{"formula": "triclinic CuWO4", "sg": "P-1", "xc": "r2SCAN", "isotropic shear modulus [GPa]": 57.5, "isotropic Poisson's ratio": 0.291, "elastic tensor component C11 [GPa]": 193, "elastic tensor component C12 [GPa]": 111, "elastic tensor component C44 [GPa]": 77.6, "elastic tensor component C66 [GPa]": 76.6}
{"formula": "scheelite HfGeO₄", "xc": "SCAN", "isotropic shear modulus [GPa]": 106, "E_iso [GPa]": 277, "isotropic Poisson's ratio": 0.312, "elastic tensor component C11 [GPa]": 456, "elastic tensor component C12 [GPa]": 189, "elastic tensor component C13 [GPa]": 149}
{"formula": "cubic BAs", "xc": "revTPSS", "isotropic shear modulus [GPa]": 129, "E_iso [GPa]": 295, "isotropic Poisson's ratio": 0.148, "elastic tensor component C11 [GPa]": 278, "elastic tensor component C12 [GPa]": 70.6, "elastic tensor component C13 [GPa]": 70.6, "observed": "shear modulus = 128 GPa (zincblende, single crystal, averaged), Young's modulus = 388 GPa (cubic, single crystal), Poisson's ratio = 0.22 (cubic), C11 = 291 GPa (single crystal, 295 K, picosecond interferometry), C12 = 76 GPa (single crystal, 295 K, picosecond interferometry)"}
{"formula": "Zn4Si2O7(OH)2·H2O", "sg": "Imm2", "xc": "B3LYP", "isotropic shear modulus [GPa]": 27.9, "E_iso [GPa]": 75.2, "isotropic Poisson's ratio": 0.349, "elastic tensor component C11 [GPa]": 114, "elastic tensor component C12 [GPa]": 81.1, "elastic tensor component C13 [GPa]": 51.2, "observed": "shear modulus = 27 GPa (orthorhombic hemimorphite, Brillouin spectroscopy), Poisson's ratio = 0.345 (single crystal, Brillouin scattering)"}
{"formula": "RbTi2(PO4)3", "sg": "R-3c", "xc": "HSE06", "isotropic shear modulus [GPa]": 64.6, "E_iso [GPa]": 167, "isotropic Poisson's ratio": 0.290, "elastic tensor component C11 [GPa]": 187, "elastic tensor component C12 [GPa]": 77.1, "elastic tensor component C13 [GPa]": 111}
{"formula": "Cs₂AgBiCl₆ double perovskite", "xc": "SCAN", "isotropic shear modulus [GPa]": 11.5, "E_iso [GPa]": 30.6, "isotropic Poisson's ratio": 0.328, "elastic tensor component C11 [GPa]": 50.2, "elastic tensor component C12 [GPa]": 19.5, "elastic tensor component C13 [GPa]": 19.5, "observed": "C11 = 42.8 GPa (single crystal, 293 K, Brillouin light scattering), C12 = 21.2 GPa (single crystal, 293 K, Brillouin light scattering)"}
{"formula": "MnP-type CoP", "xc": "revPBE", "isotropic shear modulus [GPa]": 106, "E_iso [GPa]": 267, "isotropic Poisson's ratio": 0.262, "elastic tensor component C11 [GPa]": 337, "elastic tensor component C12 [GPa]": 129, "elastic tensor component C13 [GPa]": 112}
{"formula": "wurtzite BeO", "sg": "P63mc", "xc": "vdW-DF2", "isotropic shear modulus [GPa]": 159, "E_iso [GPa]": 380, "isotropic Poisson's ratio": 0.190, "elastic tensor component C11 [GPa]": 434, "elastic tensor component C12 [GPa]": 108, "elastic tensor component C13 [GPa]": 73.2, "observed": "shear modulus = 159 GPa, Young's modulus = 350 GPa (ceramic, 99.5% pure), Poisson's ratio = 0.26 (ceramic), C11 = 470 GPa (bromellite, 298 K), C12 = 125 GPa (from X-ray data), C13 = 88.48 GPa (wurtzite, single crystal, 298 K, adiabatic)"}
{"formula": "Ta₂AlC MAX phase", "sg": "#194", "xc": "optB88-vdW", "isotropic shear modulus [GPa]": 120, "E_iso [GPa]": 299, "isotropic Poisson's ratio": 0.244, "elastic tensor component C11 [GPa]": 334, "elastic tensor component C12 [GPa]": 117, "elastic tensor component C13 [GPa]": 132, "observed": "shear modulus = 121 GPa (polycrystal, experiment), Young's modulus = 292 GPa (211 MAX phase), Poisson's ratio = 0.2 (211 MAX phase)"}
{"formula": "LiH", "sg": "#225", "xc": "PBE", "isotropic shear modulus [GPa]": 42.6, "E_iso [GPa]": 91.9, "isotropic Poisson's ratio": 0.0776, "elastic tensor component C11 [GPa]": 82.9, "elastic tensor component C12 [GPa]": 12.9, "elastic tensor component C13 [GPa]": 12.9, "observed": "shear modulus = 35 GPa (polycrystal, 298 K, 7Li isotope, ultrasound), Young's modulus = 79.3 GPa (polycrystal, 298 K, 7Li isotope, Voigt average of single-crystal constants, ultrasound), Poisson's ratio = 0.089 (polycrystal, 298 K, 7Li isotope, Voigt average of single-crystal constants, ultrasound), C11 = 63.6 GPa (single crystal, ultrasonic sound velocity), C12 = 15 GPa (single crystal, ultrasonic)"}
{"formula": "hübnerite (MnWO₄)", "xc": "revTPSS", "isotropic shear modulus [GPa]": 56.9, "E_iso [GPa]": 149, "isotropic Poisson's ratio": 0.311, "elastic tensor component C11 [GPa]": 190, "elastic tensor component C12 [GPa]": 89.2, "elastic tensor component C13 [GPa]": 102}
{"formula": "zircon-type TmPO₄", "xc": "vdW-DF2", "isotropic shear modulus [GPa]": 68.0, "E_iso [GPa]": 176, "isotropic Poisson's ratio": 0.294, "elastic tensor component C11 [GPa]": 269, "elastic tensor component C12 [GPa]": 27.3, "elastic tensor component C13 [GPa]": 93.7, "observed": "Young's modulus = 162 GPa (polycrystal, 98% dense), Poisson's ratio = 0.303 (polycrystal, 98% dense)"}